Computed values

Task: estimate the DFT-PBEsol result for CdZn3O4 in R3m (-1.6% biaxial strain in the (11-20) plane) (remark: doubtful: the gap is so narrow that the bands may be crossed or inverted).
Answer: calculated direct band gap 0.091 eV
When CdZn3O4 (alloy, P63mc) is measured, the band gap is 2.46 eV (film, near-band-edge luminescence).

Task: estimate the DFT-r2SCAN result for Be3ZnSe4 in P-43m, No. 215.
Answer: Fröhlich α (electrons) 0.538, electron polaron binding energy 29 meV, electron-polaron mass m_pol 0.47 m₀, hole Fröhlich parameter α_h 0.689, hole polaron binding energy 38 meV and polaron mass for holes 0.81 m₀

Q: What does PBEsol+DMFT give for Zn3Pt12Cr in P4/mmm, No. 123 (-0.5% biaxial strain in the (001) plane)?
A: The long-time d-shell moment in the paramagnet (maximum over sites) is 3.418 Bohr magnetons and the largest equal-time local magnetic moment of any d shell is 3.692 Bohr magnetons.

Task: estimate the DFT-HSE06 result for O-site F in ordered PbZr0.5Ti0.5O3 in R3m, No. 160 (site 9b at 0.17 0.83 0.29) (remark: further charges may be stable).
Answer: 0–0 transition energy for hole capture starting from charge state 0 3.10 eV, E_rel (h⁺ capture at q = 0) 1.05 eV, ⟨ħω⟩ (h⁺ capture, initial q = 0) 80 meV, classical barrier ΔE_b for non-radiative hole capture in the 0 charge state 0.99 eV, peak photon energy emitted if hole capture by the 0 charge state is radiative 2.04 eV and luminescence band width at 300 K for capture of a hole by the defect with charge 0 0.71 eV

Task: estimate the DFT-r2SCAN result for Sr6Nb4O15 in C2/c.
Answer: highest magnetic moment on any atom 0.25 Bohr magnetons, magnetization 0.00 T, Fermi-level spin polarization magnitude 0.00 % and energy gain of the FM state over the most stable alternative spin configuration -5.2 meV per magnetic atom

Task: estimate the DFT-HSE06 result for a neutral native O interstitial in TiYNO2 in I212121, No. 24 (40-atom cell).
Answer: calculated largest energy gap near the Fermi level 2.092 eV and calculated HOMO-LUMO gap 2.092 eV

Q: What does DD-RSH-CAM give for Nb on Ti's site in Ca2Ti3O8 in C2/m (site 4h at 0 0.27 0.5) (remark: further charges may be stable)?
A: The ε(+/0) − E_v is 4.57 eV.

Task: estimate the r2SCAN+U result for Sr2PbO4-type Mn2GeO4 (at 300 K).
Answer: frequency below which phonons contribute 50% of κ_L in 100 nm grains 120 1/cm and frequency below which phonons contribute 90% of κ_L in 100 nm grains 302 1/cm